Simulation summary

CuPtZr$_{4}$ in Cmmm by GGA-PBEsol => heat of formation -0.43 eV atom⁻¹
(021) monoclinic potassium erbium double tungstate surface, terminated by O (out of 3 O), with O, K, 2 O (out of 3 O) and W$_{2}$O beneath by r²SCAN => outward relaxation of surface O atoms relative to the slab center 0.08 Å
Al$_{4}$Y$_{2}$Sr$_{6}$O$_{15}$ in C2 by r²SCAN => heat of formation -3.35 eV atom⁻¹
Au$_{2}$Sr$_{6}$P in Pnnm by r²SCAN => bare plasma frequency ω$_{pl}$ 1.96 eV, root-mean-square Fermi velocity 3.21 ×10⁵ m/s, ρ·λ 44.0 ×10⁻¹⁶ Ω m², minimum plasma frequency 1.74 eV, maximum Drude plasma frequency 2.27 eV, resistivity–mean free path product along the best axis 34.1 ×10⁻¹⁶ Ω m²
C$_{8}$H$_{7}$EuO$_{9}$S in P$\bar{1}$ by r2SCAN+rVV10 => volume 10.6 A^3/atom
RuYO$_{3}$ in Pnma by r²SCAN => avg. Bader vol. (Y) 11.7 Å³, avg. Bader vol. (Ru) 11.8 Å³, avg. Bader vol. (O) 11.2 Å³
La$_{3}$Te$_{5}$ in P6$_{3}$/mcm by HSE => theoretical SOC-corrected band gap 0.00 eV
La2Ni3As4 in P-4m2 by r²SCAN => heat of formation -0.96 eV atom⁻¹
Zn$_{11}$AuSc in C2/m by r²SCAN => elastic modulus c$_{44}$ 68.7 GPa, elastic modulus c$_{55}$ 54.4 GPa, elastic modulus c$_{66}$ 49.6 GPa, elastic modulus c$_{15}$ 2.2 GPa, elastic modulus c$_{25}$ 3.2 GPa, elastic modulus c$_{35}$ 1.2 GPa
Ni$_{2}$GdAs$_{2}$ in I4/mmm by r²SCAN (remark: metallic, and in good metals electrons carry most of the heat) => Pugh ratio (K/G) 2.61, longitudinal wave speed c$_{L}$ 4.60 km/s, speed of sound (transverse waves) 2.32 km/s, average elastic wave velocity v$_{m}$ 2.60 km/s, characteristic Debye temperature Θ 306 K, theoretical minimum κ$_{L}$ 0.81 W/(m·K)
Hf$_{2}$Ag$_{3}$F$_{14}$ in P$\bar{1}$ by r²SCAN => energy above the convex hull 25 meV per atom, cohesive energy 4.52 eV atom⁻¹, D$_{calc}$ 5.60 g/cm^3, formation energy with SOC -2.749 eV atom⁻¹
Ru4PdSi5 in P4/mmm by r²SCAN => volume 12.7 A^3/atom
Cr$_{3}$Sr$_{2}$As$_{2}$O$_{2}$ in I$\bar{4}$m2, ε$_{biax}$ = -3% in the (001) plane by HSE => density of states within about 0.2 eV of the Fermi energy 0.232 states/eV per atom, spin polarization around the Fermi energy 30.66 %, largest on-site spin moment 3.553 μB, strain energy 17.86 meV per atom, average in-plane normal stress (+ tensile, − compressive) -5.460 GPa [experiment: unstrained Cr3Sr2As2O2 (I4/mmm): ordered moment 3.1 μB (for Cr, 4 K, neutron powder diffraction)]
Bi$_{2}$TeS$_{2}$ in R3m by r2SCAN+rVV10 => energy separation between the two highest valence bands 0.37 eV
NaCl-type yttrium monoselenide by r2SCAN+rVV10 => volume 23.6 A^3/atom [experiment: volume 23.19 Å³/atom (diffraction)]
VNb$_{2}$TaC$_{2}$ in P3m1 by HISS+SOC => theoretical energy gap 0.00 eV